| Formula | Symmetry | lab value | Functional | Remark | Result |
|---|---|---|---|---|---|
| CoFeLaP2 | I-4m2 | - | r²SCAN | - | bulk modulus K 135 GPa |
| marcasite-type RuP2 | Pnnm | density = 6.256 g/cm³ (loellingite, 298 K) | r²SCAN | - | energy above the convex hull 0.0 meV per atom; atomisation energy per atom 5.05 eV/atom; crystallographic density Dx 6.19 g/cm3 |
| LaNi4Sn | Cmmm | - | r²SCAN | - | energy width ΔE of the hyperbolic window 0.00 eV; average interband dielectric loss factor ε″ over the 800–2500 nm band 46 |
| Ir3Rh7 | C2/m | - | r²SCAN | - | real permittivity ε′ at 633 nm -36; imaginary dielectric function ε2(633 nm) 37 |
| interface of β-Al0.25In0.25Ga1.5O3 with β-(In0.125Ga0.875)2O3 on β-Ga2O3(001) | - | - | a dielectric-dependent hybrid with spin–orbit coupling | this method failed a lab check: barrier for holes | VBO (β-Al0.25In0.25Ga1.5O3 relative to β-(In0.125Ga0.875)2O3) -0.0101 eV |
| Ir7Ru3 | C2/m | - | r²SCAN | - | Ru 4d electron count per atom (filled states) 7.2; EF-referenced center of mass of the occupied Ru 4d partial DOS -3.32 eV; Ir 5d electron count per atom (filled states) 7.8; EF-referenced center of mass of the occupied Ir 5d partial DOS -3.95 eV |
| Be22Re | Fd-3m | bulk modulus = 155 GPa (cubic ZrZn22 type, powder, 300 K, high-pressure synchrotron x-ray diffraction) | r²SCAN | - | bulk modulus K 141 GPa |
| L12 Pt3Y | - | formation enthalpy = -347.6 kJ/mol (direct synthesis calorimetry) | BEEF-vdW | - | enthalpy of formation -1.01 eV/atom |
| Mg2CdTe3 | Cc | - | r2SCAN+rVV10 | - | me* 0.19 m_0 |
| Ag2ScZn6 | Immm | - | r²SCAN | - | reflectance at a wavelength of 450 nm 63 %; reflectance at a wavelength of 550 nm 66 %; reflectance at a wavelength of 633 nm 66 %; reflectance at a wavelength of 650 nm 66 % |
| CaZrO3 | I4/mcm | - | r²SCAN | - | hole effective mass in the ab plane 0.90 m_0 |
| Co3Mn2Si | Cmmm | - | r²SCAN | - | shear modulus of elasticity 124 GPa; Young's modulus E 310 GPa; negative ratio of transverse to axial strain 0.25; crystallographic density Dx 7.81 g/cm3; hydrostatic bulk modulus 210 GPa; universal anisotropic index 0.50 |